[r²SCAN] Au2SnSb in P4/mmm: unscreened plasma energy of free electrons = 9.49 eV, least unscreened plasma energy over polarisations = 9.23 eV, lowest plasmon = 9.95 eV, plasmonic quality −ε1/ε2 at 633 nm = 0.96, sunlight absorbed by an opaque piece = 15 %, daylight through a 10 nm film = 14 %
[HSE06] Al4PAs2Sb in P-4m2: theoretical smallest direct gap = 1.673 eV
[r²SCAN] Pt3Ag in P4/mmm: interband ε2 (0.5 eV) = 119, interband ε2 (0.75 eV) = 73, interband ε2 (1 eV) = 52, interband ε2 (1.25 eV) = 37, interband ε2 (1.5 eV) = 32, interband ε2 (2 eV) = 20
[r2SCAN+SOC] Y2CrZnC in P4/mmm: orbital moments (spins along c, Zn) = -0.002 μB, orbital moments (spins along a, Cr) = -0.020 μB, orbital moments (spins along a, Zn) = -0.001 μB
[r²SCAN] Sr2AgZn3Si4 in P-4m2: interband ε2 (3 eV) = 20, interband ε2 (5 eV) = 6.6
[r²SCAN] BiP3O9 in P21/c, at 300 K: median free path (heat carriers) = 15 nm, median speed (heat carriers) = 2.0 km/s, median lifetime (heat carriers) = 6.7 ps
[r²SCAN] MgGeN2(1 1 0) surface in I-42d, 8.3 Å thin film: theoretical smallest direct gap = 2.245 eV; vs experimental value: MgGeN2 (Pna21): band gap = 4.28 eV (film, optical transmittance)
[r2SCAN+rVV10] BaSnOTe in Pnma: volume = 27.9 Å³/atom
[MACE-MPA-0 (machine-learned potential)] LaYS2 in P4/mmm: volume = 23.5 Å³/atom
[HSE06] SnS in P6_3mc, at 1.5 GPa: theoretical smallest direct gap = 0.898 eV; vs experimental value: SnS (orthorhombic, Pnma) at ambient pressure: smallest direct gap = 1.3 eV
[PBEsol] MgZrAu2 in P6_3/mmc: elastic constant C33 = 283.6 GPa, elastic constant C44 = 36.79 GPa, Poisson's ratio (Hill average) = 0.317, longitudinal speed of sound in a polycrystal = 4.215 km/s, transverse speed of sound in a polycrystal = 2.182 km/s, elastic Debye temperature = 273.0 K
[r²SCAN] MgO2 in Pa-3, at 300 K: frequency below which heat is carried (50%) = 168 cm-1, frequency below which heat is carried (90%) = 345 cm-1